Q: What does DFT-LDA give for ordered MgSnSe$_{1.5}$Te$_{0.5}$ in Cm, #8 (-3% biaxial strain in the (100) plane, other dimensions held)?
A: The strain energy is 18.35 meV atom⁻¹ and the mean in-plane stress (negative in compression) is -4.271 GPa.

Task: estimate the DFT (r2SCAN) result for Pd2AgAu3 in Fddd.
Answer: density of states at the Fermi energy 0.30 per eV per atom

Task: estimate the DFT (r2SCAN) result for Ta$_{10}$Ge$_7$ in P$\bar{3}$1m, #162.
Answer: worst-axis resistivity scaling figure of merit ρ$_0$ × λ 21.4 ×10⁻¹⁶ Ω m²

Q: What does r2SCAN+rVV10 give for a-Si$_{32.1}$Al$_{8.5}$O$_{23.7}$N$_{35.6}$ (remark: a learned potential made the glass)?
A: The Cahill–Pohl κ$_{min}$ at 300 K is 1.5 W/(m K), the high-temperature minimum thermal conductivity (Cahill model) is 2.1 W/(m K), the longitudinal sound velocity is 8.80 km/s and the transverse elastic wave velocity is 5.11 km/s.

Task: estimate the hybrid DFT (HSE06) result for Li$_7$SbO$_6$ in P1, #1.
Answer: calculated energy gap 5.63 eV

Task: estimate the PET-MAD-S 1.6 (machine-learned potential) result for BaPdHgIn in R3m, #160.
Answer: bulk modulus 48 GPa

Task: estimate the AM05 result for Zr$_3$Al in Pm$\bar{3}$m, #221.
Answer: net magnetization 0.00 μB/atom

Q: What does r2SCAN+rVV10 give for a-HZO (Hf:Zr = 53:47) (remark: a learned potential made the glass)?
A: The density (d) is 7.594 g/cm3, the E is 143.501 GPa, the average cation coordination number is 6.466, the average bond length d$_{avg}$ is 2.113 Å and the per-atom formation energy is -3.696 eV atom⁻¹.

Task: estimate the r2SCAN+rVV10 result for ordered Sc$_2$Te$_{2.5}$Se$_{0.5}$ in C2/m, #12 (at 300 K).
Answer: 50% thermal conductivity accumulation frequency at 100 nm grain size 52 cm^-1 and 90% thermal conductivity accumulation frequency at 100 nm grain size 128 cm^-1

Task: estimate the HSE06 + SOC result for the In$_{0.1875}$Al$_{0.125}$Ga$_{0.6875}$As–In$_{0.25}$Al$_{0.25}$Ga$_{0.5}$As$_{0.8125}$Sb$_{0.1875}$ heterointerface (substrate: GaAs(001)).
Answer: conduction-band offset (second layer minus the first layer) 0.111 eV, valence-band offset (first layer minus the second layer) -0.280 eV, calculated energy gap of the first layer 1.23 eV and calculated energy gap of the second layer 1.06 eV

Q: What does r2SCAN with HSE06 band edges give for a Te vacancy defect (Vac$_{\mathrm{Te}}$) in CaTe$_2$O$_5$ in P2$_1$/c, #14 (site 4e at 0.26 0.68 0.22)?
A: The ZPL (e⁻ capture at q = 0) is 2.52 eV, the E$_{rel}$ (e⁻ capture at q = 0) is 1.70 eV, the mean phonon energy of the q → q − 1 electron-capture transition with q = 0 is 95 meV and the classical barrier for nonradiative electron capture in the 0 charge state is 0.10 eV.

Task: estimate the r2SCAN+U result for Ca$_2$Fe$_2$O$_7$ in Imma, #74 (at 300 K).
Answer: κ$_L$ along a in a single 100 nm grain 2.9 W/(m K), intragrain lattice thermal conductivity along b for a grain size of 100 nm 2.7 W/(m K) and lattice thermal conductivity along the c axis within a single 100 nm grain 2.0 W/(m K)

Q: What does DFT (r2SCAN) give for BaNd2O4 in Pnma?
A: The Frohlich constant for electrons is 2.64, the conduction-band polaron binding energy is 156 meV, the polaronic electron mass is 1.3 m₀ and the average LO phonon energy is 57 meV.

Task: estimate the DFT (r2SCAN) result for half-Heusler titanium cobalt antimonide in F$\bar{4}$3m, #216.
Answer: G$_{iso}$ 84.5 GPa, tensile modulus (isotropic) 214 GPa, C$_{12}$ 87.0 GPa, C$_{13}$ 87.0 GPa, C$_{44}$ 75.0 GPa and C$_{66}$ 75.0 GPa
Experiment gives it a Young's modulus of 196 GPa (sound velocities).

Q: What does DFT (r2SCAN) give for iron mercury thiocyanate in I$\bar{4}$, #82?
A: The mean phonon frequency ⟨ω⟩ for Hg atoms is 54 cm^-1, the mean phonon frequency ⟨ω⟩ for Fe atoms is 205 cm^-1, the mean phonon frequency ⟨ω⟩ for C atoms is 744 cm^-1, the mean phonon frequency ⟨ω⟩ for N atoms is 556 cm^-1 and the mean phonon frequency ⟨ω⟩ for S atoms is 240 cm^-1.

Task: estimate the r2SCAN+rVV10 with HSE06 band edges result for Fm-3m AcH2(111) on P21/c Ba2Bi2O5(10-1) (remark: this method failed a lab check: a barrier's change between two metals on one substrate).
Answer: electron barrier height -0.233 eV and hole barrier height 2.96 eV